## cubic GaP, -0.8% biaxial strain in the (001) plane
GW (G0W0 from LDA) results
theoretical VBM–CBM gap: 2.16 eV
observed: GaP (F-43m): band gap 2.3 eV (p-type)

## PtPdS4 (platinum palladium sulfide) in P2/m, no. 10, two-dimensional (2D) nanosheet, 1 layer
rev-vdW-DF2 results
energy of cleavage: 0.42 J/m²

## Mg2SSe in R-3m, no. 166
MACE-MPA-0 (machine-learned potential) results
volume per atom: 19.2 Å3/atom

## BiCuP2Se6 in R-3, no. 148
r2SCAN+rVV10 results
magnetic moment: 0.00 μB/atom

## AgCd2IO6 in R3
r2SCAN, an upper bound results
ferroelectric double-well depth: 11.1 meV/atom
polarization switching barrier: 23.0 meV/atom

## VOs8 in I4/mmm
r²SCAN results
formation energy from the elements: 0.07 eV per atom

## diamond-cubic Ge, at 6 GPa
GGA-PBEsol results
remark: without LO-TO splitting
highest Γ-point phonon frequency: 312 1/cm
observed: Ge (diamond, Fd-3m) at ambient pressure: highest zone-centre phonon 300.6 cm⁻¹ (Raman)

## Bi25O24Cl27 in Pm, no. 6
r2SCAN+rVV10 results
volume per atom: 19.6 Å3/atom

## Si2H6S in P42nm, no. 102
r2SCAN+rVV10 results
mass density: 1.15 g/cm^3
formation energy with respect to competing phases: 16 meV/atom
cohesive energy of the solid: 3.09 eV per atom

## K2S (potassium sulfide) in Fm-3m, no. 225
PET-OMAD-S (machine-learned potential) results
volume per atom: 32.9 Å3/atom
observed: volume 33.65 Å³/atom (diffraction)

## NaCl-type YSb
GGA-PBE results
volume per atom: 29.7 Å3/atom
observed: volume 29.28 Å³/atom (diffraction)

## Cs3RbBr4 (cesium rubidium bromide) in Pm-3m, no. 221
DFT-LDA results
mixing energy relative to RbBr and CsBr in the Fm-3m structure: 8.508 meV/atom

## Cs2LiLuI6 in Fm-3m
r2SCAN+rVV10 results
volume per atom: 40.9 Å3/atom

## HfZrS4 in C2/m, sheet, 1 layer
PBE+D3(BJ) results
energy of cleavage: 0.40 J/m²

## Nb3RuAs8 (niobium ruthenium arsenide) in Cm, no. 8
r²SCAN results
volume per atom: 17.8 Å3/atom

## La3O4Br in Amm2, no. 38
r²SCAN results
mass density: 5.59 g/cm^3
cohesive energy of the solid: 6.58 eV per atom